## Li4NpO5 (I4/m, Z = 2, 298 K, powder neutron diffraction)
Measured results
unit cell volume: 198.4 Å³, or 9.92 Å³ per atom

## CH2O2N3 (P-1, 64 atoms per cell, 153 K, diffraction)
Measured results
unit cell volume: 668.5 Å³, or 10.45 Å³ per atom

## Sr (fcc, Fm-3m, 4 atoms per cell)
Measured results
unit cell volume: 221.4 Å³, or 55.36 Å³ per atom

## RuO2 (tetragonal, P42/mnm, 6 atoms per cell)
Measured results
unit cell volume: 62.7 Å³, or 10.45 Å³ per atom

## MnFeGe (MnGeNi type, hexagonal, P63/mmc, Z = 2)
Measured results
unit cell volume: 76.18 Å³, or 12.70 Å³ per atom

## Re2Sb4O13 (P-1, Z = 2, 295 K, diffraction)
Measured results
unit cell volume: 599 Å³, or 15.76 Å³ per atom

## BaCo2Ge2 (I4/mmm, 10 atoms per cell, X-ray diffraction)
Measured results
unit cell volume: 196.6 Å³, or 19.66 Å³ per atom

## NH11CoC5O7S (P21, 52 atoms per cell, 293 K, diffraction)
Measured results
unit cell volume: 491 Å³, or 9.44 Å³ per atom

## Rb2PH5O6 (P21/c, 56 atoms per cell, 100 K, diffraction)
Measured results
unit cell volume: 685.3 Å³, or 12.24 Å³ per atom

## MgY2Se4 (Fd-3m, 56 atoms per cell, powder XRD)
Measured results
unit cell volume: 1549 Å³, or 27.66 Å³ per atom

## GdRu4P12 (skutterudite, Im-3, 34 atoms per cell)
Measured results
unit cell volume: 519.2 Å³, or 15.27 Å³ per atom

## Bi2SeO2 (I4/mmm, 10 atoms per cell, high-resolution X-ray diffraction)
Measured results
unit cell volume: 184.3 Å³, or 18.43 Å³ per atom

## EuTiO3 (Pm-3m, Z = 1, diffraction)
Measured results
unit cell volume: 59.55 Å³, or 11.91 Å³ per atom

## BeO (hexagonal, P63mc, 4 atoms per cell)
Measured results
unit cell volume: 27.76 Å³, or 6.94 Å³ per atom

## LiClO2 (P42/ncm, Z = 4, 293 K, diffraction)
Measured results
unit cell volume: 229.6 Å³, or 14.35 Å³ per atom

## AgAl11O17 (beta alumina, P63/mmc, 58 atoms per cell, ideal formula; beta alumina normally has excess cation)
Measured results
unit cell volume: 609.5 Å³, or 10.51 Å³ per atom

## CdBr2 (P63mc, 6 atoms per cell, single crystal, single-crystal X-ray diffraction)
Measured results
unit cell volume: 172.7 Å³, or 28.79 Å³ per atom

## CuSe2 (Pnnm, Z = 2, diffraction)
Measured results
unit cell volume: 116.6 Å³, or 19.43 Å³ per atom

## WCl6 (P-3m1, 21 atoms per cell)
Measured results
unit cell volume: 550.8 Å³, or 26.23 Å³ per atom

## Fe2P (Fe2P type, P-62m, 9 atoms per cell)
Measured results
unit cell volume: 103 Å³, or 11.44 Å³ per atom

## Na2S2O3 (Pna21, Z = 12, diffraction)
Measured results
unit cell volume: 1349 Å³, or 16.06 Å³ per atom

## Pr3CoGe2 (Pnma, 24 atoms per cell, polycrystal, 300 K, powder X-ray diffraction)
Measured results
unit cell volume: 585.4 Å³, or 24.39 Å³ per atom

## BiCuSeO (P4/nmm, Z = 2, powder XRD)
Measured results
unit cell volume: 137.7 Å³, or 17.21 Å³ per atom

## Mg6Ni16As7 (Fm-3m, Z = 4, single crystal, single-crystal X-ray diffraction)
Measured results
unit cell volume: 1513 Å³, or 13.04 Å³ per atom

## C3H9O2NCl (P1, 32 atoms per cell, 100 K, diffraction)
Measured results
unit cell volume: 292.7 Å³, or 9.15 Å³ per atom

## H3OF (Pnma, 20 atoms per cell, diffraction)
Measured results
unit cell volume: 160.5 Å³, or 8.03 Å³ per atom

## MgGa2O4 (alloy, Fd-3m, Z = 8, powder diffraction)
Measured results
unit cell volume: 567.3 Å³, or 10.13 Å³ per atom

## FeF2 (rutile type, P42/mnm, Z = 2)
Measured results
unit cell volume: 71.97 Å³, or 11.99 Å³ per atom

## InBiO3 (Pnma, 20 atoms per cell, diffraction)
Measured results
unit cell volume: 279.7 Å³, or 13.99 Å³ per atom

## CuBr (F-43m, Z = 4, diffraction)
Measured results
unit cell volume: 184.3 Å³, or 23.03 Å³ per atom

## ThTlCuSe3 (Cmcm, 24 atoms per cell, 100 K, diffraction)
Measured results
unit cell volume: 643 Å³, or 26.79 Å³ per atom

## Pr (β, fcc, Fm-3m, 4 atoms per cell, 293 K)
Measured results
unit cell volume: 136.7 Å³, or 34.17 Å³ per atom